r²SCAN gives YAu2Al5 (Immm) a Re εr at 633 nm wavelength of 1.1 and an ε2 at 633 nm of 34.

r²SCAN's bands fitted to HSE06's (with spin-orbit coupling) gives Cu4CdZnO8 (I-4m2) an input bandgap (HSE06+SOC) of 2.35 eV.

r²SCAN+U predicts that Li4CoTeO6 (C2) has a compression modulus of 96 GPa.

RPBE predicts that Cs (Im-3m) has a magnetic moment of 0.00 μB/atom.

r²SCAN gives Mo8Mn (I4/mmm) an average QTAIM charge of Mo of -0.02 e and an average QTAIM charge of Mn of 0.19 e.

r²SCAN predicts that TiV4Ru5 (P4/mmm) has an electric field gradient Vzz at Ti of 0.24 ×10²¹ V/m², an asymmetry parameter of the electric field gradient at Ti of 0.00, a Ti quadrupolar coupling constant CQ (absolute value) of 1.42 MHz and a highest nuclear quadrupole resonance frequency of titanium of 0.304 MHz.

r²SCAN predicts that Ba2BiTaO6 (R-3) has a computed smallest direct band-gap energy Eg,dir of 2.94 eV and a computed band-gap energy (incl. SOC) of 2.32 eV. When Ba2BiTaO6 (R-3) is measured, the band gap is 3.2 eV (film, 40 nm, optical absorption).

r²SCAN predicts that K2Ge(OH)6 (R-3) has a mh* (ab plane) of 14 m₀ and a c-axis hole mass mh,c of 6.1 m₀.

MS0 predicts that MgCu2SiS2Se2 (C2) has a volume per atom of 20.1 Å3/atom.

r²SCAN with HSE06 band edges gives a missing Si atom (VSi) in Zn2SnSiP4 (I-4) (remark: further charges may be stable) an emission FWHM at 300 K for electron capture in charge state +1 of 0.27 eV.

HSE06 predicts that In2Al2P3Sb (Pmm2) (with the lattice vectors of In2Al2P3As) has a computed band gap of 1.07 eV.

HSE06 gives BaAg2MnS4 (I222) a computed band gap of 0.00 eV.

r²SCAN gives SrCa3N2Br2 (Pm) a hull distance of 13 meV atom⁻¹, an atomization energy per atom of 4.13 eV/atom and a density of 3.83 g/cm³.

HSE06+SOC gives holes in Sr3Hf2TiO9 (P-3m1) a peak thermoelectric power factor per relaxation time at 300 K of 32 ×10¹⁰ W/(m K² s), a peak thermoelectric power factor per relaxation time at 600 K of 61 ×10¹⁰ W/(m K² s) and a peak thermoelectric power factor per relaxation time at 900 K of 79 ×10¹⁰ W/(m K² s).

r²SCAN predicts that CaY2BeO5 (P21/c) has a magnetic moment of 0.00 μB/atom.

r²SCAN predicts that Fe4Co (I4/m) has a magnetic moment of 2.49 μB/atom.

r²SCAN gives CrN (Cmcm) a Cr RMS displacement per axis at 298 K of 0.050 Å and a N RMS displacement per axis at 298 K of 0.056 Å.

r²SCAN predicts that Ce2AuP3 (Pnma) has a magnetic moment of 0.32 μB/atom.

r²SCAN+rVV10 gives NpHBr6 (C2/m) a maximum spin moment within an atomic sphere of 2.36 μB.

r²SCAN predicts that ScIrSi2 (Pnma) has a Sc 3d PDOS at EF (states/eV/Sc atom) of 0.24, an Ir 5d PDOS at EF (states/eV/Ir atom) of 0.12 and a Si 3p PDOS at EF (states/eV/Si atom) of 0.068.

RPBE against the same mixture relaxed again predicts that LiSr2Zn (Amm2) (compare: mixture) has a RPBE reaction energy for formation from the competing phases of 2 meV atom⁻¹.

r²SCAN gives Sc4Au2In5 (P2/m) a Sc 3d PDOS at EF (states/eV/Sc atom) of 0.72, an Au 5d PDOS at EF (states/eV/Au atom) of 0.062, an In 5s PDOS at EF (states/eV/In atom) of 0.035 and an In 5p PDOS at EF (states/eV/In atom) of 0.27.

PBEsol gives bixbyite In2O3 (Ia-3) (+1.5% biaxial strain in the (111) plane) (remark: doubtful) a low-frequency dielectric constant of 11.8.

r²SCAN predicts that CaZn6Ga2 (P4/mmm) has an imaginary dielectric function ε2 (interband only) at 3 eV of 19 and an imaginary dielectric function ε2 (interband only) at 5 eV of 3.1.